Sr2RhO4 (space group I4/mmm), (103) surface, ending in half a plane of O over Sr by r²SCAN => specific surface energy 1.43 J/m²
La8Ag2Au (space group C2/m) by r²SCAN => σ_abs/V for a small spherical nanoparticle in water at λ = 400–700 nm 20 μm²/μm³, σ_abs/V for a small spherical nanoparticle in water at λ = 700–1350 nm 3.9 μm²/μm³
Ge1 S1 (space group R-3m, no. 166) by rVV10 => theoretical smallest direct gap 0.366 eV [observed: Ge1 S1 (Pnma): smallest direct gap = 1.59 eV (single crystal, 295 K, photoreflectance)]
Cd4 H2 O5 (space group P-3m1, no. 164) by DD-r²SCANH with spin-orbit coupling => lowest direct band-to-band transition energy minus band gap in DD-r2SCANH 0.00 eV
SrSi(AsO4)2 (space group C2/m) by r²SCAN => hole effective mass along [010] 1.1 mₑ, hole effective mass along a direction 14° from [10−1] 2.0 mₑ, hole effective mass along a direction 10° from [101] 29 mₑ
BaAlSiF (space group P4/nmm), neutral F vacancy, 32-atom cell by r²SCAN => mean outward displacement of first-shell atoms from the defect site 0.170 Å, max. displacement of host atoms 0.189 Å
As1 Sc4 Te3 (space group Cmmm, no. 65) by r²SCAN => wavelength of the reflectance dip 460 nm, reflectivity at the dip wavelength 26 %
B1 Ge1 Mo2 (space group P6_3/mmc, no. 194) by r²SCAN => plasma frequency 4.72 eV, square root of the mean-square Fermi velocity 5.20 ×10⁵ m/s, product of electrical resistivity ρ and carrier mean free path λ 12.1 ×10⁻¹⁶ Ω m², minimum plasma energy ħω_p 4.47 eV, max. plasma freq. 5.19 eV, product of resistivity and electron mean free path along the most favourable axis 11.5 ×10⁻¹⁶ Ω m²
C10H14N2NiO6 (space group P2_1, no. 4) by r²SCAN+rVV10 => carbon 2p occupation number per atom 2.5, C 2p-band center vs. VBM (occupied states) -5.92 eV, oxygen 2p occupation number per atom 4.8, O 2p-band center vs. VBM (occupied states) -4.52 eV
Cu2 Hf1 Pt8 (space group C2/m, no. 12) by r²SCAN => σ_abs/V for a small spherical nanoparticle in water at λ = 400–700 nm 14 μm²/μm³, σ_abs/V for a small spherical nanoparticle in water at λ = 700–1350 nm 2.9 μm²/μm³
Au1 Ga1 Zr2 (space group Pmm2, no. 25) by PET-OMat-S (machine-learned potential) => lowest ω_opt(Γ) (< 0 if imaginary) 40.93 1/cm
Cu3FeSe2S2 (space group Cmm2) by r²SCAN => formation enthalpy -0.34 eV atom⁻¹
Hf2Zr3C2N3 (space group I4/mmm), (110) surface, 6.9 Å film by r²SCAN => specific surface energy 1.67 J/m²
Cu2 Ni7 Y3 (space group R-3m, no. 166) by r²SCAN => ε2 at 3 eV excluding the intraband (Drude) term 12, ε2 at 5 eV excluding the intraband (Drude) term 7.4
Au1 Cd1 Cs1 S2 (space group Cmme, no. 67), negative charge carriers (e⁻) by r²SCAN+SOC => Seebeck coefficient at 900 K and a carrier concentration of 1e+18 cm⁻³ -623 uV/K, Seebeck coefficient at 900 K and a carrier concentration of 1e+19 cm⁻³ -425 uV/K, Seebeck coefficient at 900 K and a carrier concentration of 1e+20 cm⁻³ -234 uV/K, Seebeck coefficient at 900 K and a carrier concentration of 1e+21 cm⁻³ -77 uV/K
Co74Zr19Mo7 amorphous alloy by r²SCAN (remark: a learned potential made the glass) => material density 8.444 g cm⁻³, formation energy E_f 0.015 eV atom⁻¹